compound; symmetry; case; theory; result; lab value
Zn₂SiO₅; Imm2; -; r2SCAN+rVV10; "mass per unit volume 3.69 g/cm^3; decomposition energy (negative if stable) 122 meV atom⁻¹; cohesive energy 4.69 eV/atom"; -
SmCoSi; P4/nmm; -; r2SCAN; "shear modulus 48 GPa; Young's modulus 120 GPa"; -
CsInO; Cmce; -; r2SCAN+rVV10; "magnitude of C_Q(In) 243 MHz; highest ν_NQR(In) 39.5 MHz; main component V_zz of the EFG tensor at O -5.33 ×10²¹ V/m²; EFG asymmetry parameter η at the O site 0.91; magnitude of C_Q(O) 3.30 MHz; highest ν_NQR(O) 0.885 MHz"; -
LiAlP₂S₆; C2/c; for T = 300 K; r2SCAN+rVV10; "κ_L ∥ a (within one 100 nm grain) 4.1 W/(m·K); b-axis κ_ph within one 100 nm crystallite 4.3 W/(m·K); κ_L along c in a single 100 nm grain 0.82 W/(m·K)"; -
Ba3In3Al; C2/m; -; r2SCAN; electronic DOS at the Fermi energy 0.51 per eV per atom; -
Au3In2Sn; Immm; -; r2SCAN; ρλ along the worst axis 9.84 ×10⁻¹⁶ Ω m²; -
In₃Se₂S₂; C2/m; -; r2SCAN+rVV10; "number of 5s electrons per indium atom in filled states 1.1; mean energy of the filled indium 5s states measured from the Fermi level -6.41 eV; number of 5p electrons per indium atom in filled states 1.5; number of 4p electrons per selenium atom in filled states 4.5; mean energy of the filled selenium 4p states measured from the Fermi level -3.69 eV; number of 3p electrons per sulfur atom in filled states 4.6"; -
Ca₂IrPd₃Si₄; P4̄m2; -; r2SCAN; bulk elastic modulus 124 GPa; -
Cr(SO₄)₂; P1; -; r2SCAN+U; "effective DOS N_v (T = 300 K) 3.1e+20 cm^-3; energy separation to the next valence band of the same spin 0.01 eV; energy separation between the spin-up and spin-down valence-band maxima 0.39 eV"; -
NaLi2TiCl6; P1; -; r2SCAN+U; "energy above hull (E_hull) 11 meV atom⁻¹; mass per unit volume 2.32 g/cm^3"; -
Li₄FeIrO₆; C2; -; HSE06; calculated min. direct gap 1.54 eV; -
Nd₂Co₂SiC; Immm; -; r2SCAN; cell volume per atom 17.7 Å3/atom; volume 17.99 Å³/atom (296 K, diffraction)